Calculated properties

SnTi3N4Cl4 (Cmm2); HSE03; calculated band gap: 2.09 eV
sphalerite-type cadmium selenide, [001] axis strained by -2.4%, remaining dimensions unchanged; bond-order (force field); energy relative to the unstrained cell: 3.912 meV/atom; uniaxial stress, positive in tension: -1.957 GPa
Ti2Zr2CN3 (R3m); DFT (r2SCAN); lattice constant a: 3.150 Å; lattice constant c: 30.78 Å
NbRb2F6 (P-3m1); DFT-PBE; largest atomic moment: 0.48 μB; magnetisation: 0.00 T; lead of parallel spins over the best other order: -1 meV per magnetic atom
CsCoO2 (I-42d); DFT (r2SCAN); calculated least direct gap: 0.60 eV
Ga2RuLi (Fm-3m); DFT-PBE; volume: 13.9 Å³ per atom [expt.: volume = 14.03 Å³/atom (diffraction)]
KNbB2O6 (R-3); r2SCAN+rVV10; static dielectric constant: 11.4
Ru6EuLaB4 (Pmmm); DFT (r2SCAN) (remark: the magnetic order is undecided); largest atomic moment: 6.60 μB; magnetisation: 0.39 T; size of the spin polarisation at Fermi level: 24 %; lead of parallel spins over the best other order: 3 meV per magnetic atom
Mn3As2 (P4_2/mcm); DFT (r2SCAN); net magnetic moment: 0.00 μB per atom [expt.: Mn3As2 (C2/m): saturation moment per atom = 0.1938 μB (magnetometry)]
indium(I) iodide (InI) (Cmcm); PET-OMAD-S (machine-learned potential); lowest optical phonon at the zone centre (negative if imaginary): 30.47 cm⁻¹
ZrZnN2 (P6_3/mmc); PET-OMAD, quasi-harmonic to first order (on a structure that the potential relaxed and DFT didn't); mean linear thermal expansion at 300 K by a learned potential: 3.4 10⁻⁶/K; mean linear thermal expansion from 300 to 1000 K by a learned potential: 4.5 10⁻⁶/K; mean Grüneisen parameter at 300 K by a learned potential: 0.71; thermal expansion along a at 300 K by a learned potential: 0.6 10⁻⁶/K; thermal expansion along b at 300 K by a learned potential: 0.6 10⁻⁶/K; thermal expansion along c at 300 K by a learned potential: 8.8 10⁻⁶/K
CuGaSiTe4 (I-4), (110) surface, against: TiO2; r2SCAN+rVV10; surface semilocal ionisation energy: 5.31 eV; surface semilocal electron affinity: 4.22 eV